Q: What does r2SCAN+rVV10 give for SrBa2Te3 (Immm, orthorhombic)?
A: The pressure derivative of the band gap is -63.3 meV/GPa, the calculated band gap volume deformation potential is 2.13 eV, the calculated volume deformation potential of the minimum direct band gap is 1.68 eV and the bulk modulus of elasticity is 33.6 GPa.

Task: estimate the r2SCAN+rVV10 result for C2H6TeI2 (C2/c).
Answer: pressure derivative of the band gap -314 meV/GPa, calculated band gap volume deformation potential 2.79 eV, calculated volume deformation potential of the minimum direct band gap 2.79 eV and bulk modulus of elasticity 8.9 GPa

Q: What does r2SCAN+U give for MnLi2Br4 (Cmmm, orthorhombic)?
A: The pressure derivative of the band gap is -68.7 meV/GPa, the calculated band gap volume deformation potential is 1.51 eV, the calculated volume deformation potential of the minimum direct band gap is 1.51 eV, the d(log moment)/d(log volume) is 0.01 and the bulk modulus of elasticity is 22.0 GPa.

In experiments on K2CeP2O8 (P21/c), the bulk modulus is 52 GPa (monoclinic, high-pressure powder XRD).
Task: estimate the r2SCAN result for K2CeP2O8 (P2_1/c, monoclinic).
Answer: pressure derivative of the band gap 35.7 meV/GPa, calculated band gap volume deformation potential -1.97 eV, calculated volume deformation potential of the minimum direct band gap -2.02 eV and bulk modulus of elasticity 55.2 GPa

Q: What does r2SCAN give for KZnBr3·2H2O (P2_1/c, monoclinic)?
A: The pressure derivative of the band gap is 79.7 meV/GPa, the calculated band gap volume deformation potential is -1.11 eV, the calculated volume deformation potential of the minimum direct band gap is -1.11 eV and the bulk modulus of elasticity is 14.0 GPa.

Q: What does r2SCAN+rVV10 give for VSe4 (C2/c, monoclinic)?
A: The pressure derivative of the band gap is -187 meV/GPa, the calculated band gap volume deformation potential is 3.56 eV, the calculated volume deformation potential of the minimum direct band gap is 3.21 eV, the d(log moment)/d(log volume) is 0.40 and the bulk modulus of elasticity is 19.0 GPa.

Task: estimate the r2SCAN result for Na2LiBe2H7 (P-421m).
Answer: pressure derivative of the band gap 9.3 meV/GPa, calculated band gap volume deformation potential -0.26 eV, calculated volume deformation potential of the minimum direct band gap -1.68 eV and bulk modulus of elasticity 27.7 GPa

Task: estimate the r2SCAN result for Ta2AgBa3O9 (C2/m, monoclinic).
Answer: pressure derivative of the band gap 3.1 meV/GPa, calculated band gap volume deformation potential -0.42 eV, calculated volume deformation potential of the minimum direct band gap -0.21 eV, d(log moment)/d(log volume) -0.12 and bulk modulus of elasticity 138 GPa

Q: What does r2SCAN+U give for CrP4O12 (C2/c)?
A: The pressure derivative of the band gap is -47.0 meV/GPa, the calculated band gap volume deformation potential is 0.83 eV, the calculated volume deformation potential of the minimum direct band gap is 0.80 eV, the d(log moment)/d(log volume) is 0.75 and the bulk modulus of elasticity is 17.7 GPa.